| Crystal | Space group | Functional | Remark | Result | expt. |
|---|---|---|---|---|---|
| YMn8Fe4 | Cm | r2SCAN | - | energy above the convex hull 66 meV per atom; cohesive energy Ec 3.71 eV atom⁻¹; electronic DOS g(EF) 0.72 per eV per atom; γ_band 22.1 mJ/(mol K²); volumetric mass density 6.72 g/cm³ | - |
| CaYRhPd | No. 99 | r2SCAN | - | energy above the convex hull 41 meV per atom; cohesive energy Ec 4.67 eV atom⁻¹; electronic DOS g(EF) 0.31 per eV per atom; γ_band 2.96 mJ/(mol K²); volumetric mass density 6.77 g/cm³ | - |
| Ga2GeO5 | No. 63 | r2SCAN | - | vibrational contribution to the entropy at 50 K 7.2 J/(mol K); vibrational contribution to the entropy at 100 K 31.2 J/(mol K); vibrational contribution to the entropy at 200 K 88.8 J/(mol K); vibrational contribution to the entropy at 298 K 140.0 J/(mol K); vibrational contribution to the entropy at 600 K 256.0 J/(mol K); vibrational contribution to the entropy at 1000 K 352.0 J/(mol K) | - |
| PbFCl-type NdSF | - | r2SCAN | - | vibrational contribution to the entropy at 50 K 5.7 J/(mol K); vibrational contribution to the entropy at 100 K 23.1 J/(mol K); vibrational contribution to the entropy at 200 K 57.9 J/(mol K); vibrational contribution to the entropy at 298 K 84.0 J/(mol K); vibrational contribution to the entropy at 600 K 133.5 J/(mol K); vibrational contribution to the entropy at 1000 K 171.3 J/(mol K) | - |
| Cu6FeO8 | Fm-3m | r2SCAN+U | - | energy above the convex hull 47 meV per atom; electronic DOS g(EF) 0.06 per eV per atom; γ_band 2.1 mJ/(mol K²); volumetric mass density 5.09 g/cm³ | - |
| Y5CoSe4 | No. 87 | r2SCAN | - | energy above the convex hull 30 meV per atom; cohesive energy Ec 5.20 eV atom⁻¹; electronic DOS g(EF) 0.13 per eV per atom; γ_band 3.0 mJ/(mol K²); volumetric mass density 5.61 g/cm³ | - |
| SrAl2As2O7 | No. 155 | r2SCAN | - | vibrational contribution to the entropy at 50 K 23 J/(mol K); vibrational contribution to the entropy at 100 K 71 J/(mol K); vibrational contribution to the entropy at 200 K 163 J/(mol K); vibrational contribution to the entropy at 298 K 241 J/(mol K); vibrational contribution to the entropy at 600 K 413 J/(mol K); vibrational contribution to the entropy at 1000 K 556 J/(mol K) | - |
| Sr4N2Cl | R-3m | r2SCAN+rVV10 | - | energy above the convex hull 3 meV per atom; cohesive energy Ec 3.98 eV atom⁻¹; electronic DOS g(EF) 0.12 per eV per atom; γ_band 2.03 mJ/(mol K²); volumetric mass density 3.83 g/cm³ | - |
| Nb14WAl | No. 123 | r2SCAN | - | energy above the convex hull 31 meV per atom; cohesive energy Ec 6.39 eV atom⁻¹; electronic DOS g(EF) 1.10 per eV per atom; γ_band 41.6 mJ/(mol K²); volumetric mass density 8.84 g/cm³; ΔEf with SOC -0.040 eV atom⁻¹ | - |
| Ce4CmO9 | No. 44 | r2SCAN+U | - | electronic DOS g(EF) 0.59 per eV per atom; γ_band 1.67 ×10⁻⁴ k_B/K per atom; volumetric mass density 7.63 g/cm³; total moment μ_tot 8 μB per formula unit; D(EF) with spin-orbit interaction 0.63 per eV per atom | - |
| rock-salt ScN | Fm-3m | r2SCAN | - | mean atomic volume Vat (T = 300 K) 11.50 Å3/atom; crystal density (300 K) 4.26 g/cm³; static bulk modulus B0 213 GPa; bulk modulus (0 K) 208 GPa; bulk modulus (300 K) 205 GPa; Cp at 300 K 38.2 J/(mol K) | volume = 10.94 Å³/atom (diffraction), density = 4.21 g/cm³ (cubic, theoretical density), bulk modulus = 221 GPa (powder, synchrotron XRD in a diamond anvil cell to 53.9 GPa), heat capacity = 37 J/(mol K) |
| Y2AlSi2 | No. 71 | r2SCAN | - | vibrational contribution to the entropy at 50 K 6.5 J/(mol K); vibrational contribution to the entropy at 100 K 34.5 J/(mol K); vibrational contribution to the entropy at 200 K 92.5 J/(mol K); vibrational contribution to the entropy at 298 K 135.5 J/(mol K); vibrational contribution to the entropy at 600 K 218.5 J/(mol K); vibrational contribution to the entropy at 1000 K 281.0 J/(mol K) | - |
| Ca0.8Al0.2 glass | - | r2SCAN | a learned potential made the glass | vibrational entropy at 300 K 4.80 k_B per atom; zero point energy EZP 24.4 meV per atom | - |
| SnV2S2Se4 | No. 12 | PBEsol+DMFT | - | Sommerfeld coefficient 17.451 mJ/(mol K²) | - |
| CrNiPt6 | No. 123 | r2SCAN | - | energy above the convex hull 2 meV per atom; cohesive energy Ec 5.50 eV atom⁻¹; electronic DOS g(EF) 1.25 per eV per atom; γ_band 23.60 mJ/(mol K²); volumetric mass density 18.28 g/cm³; ΔEf with SOC -0.209 eV atom⁻¹ | - |
| LaPu4S5 | C2/m | r2SCAN | - | energy above the convex hull 8 meV per atom; cohesive energy Ec 5.39 eV atom⁻¹; electronic DOS g(EF) 0.54 per eV per atom; γ_band 12.8 mJ/(mol K²); volumetric mass density 9.13 g/cm³; ΔEf with SOC -2.176 eV atom⁻¹ | - |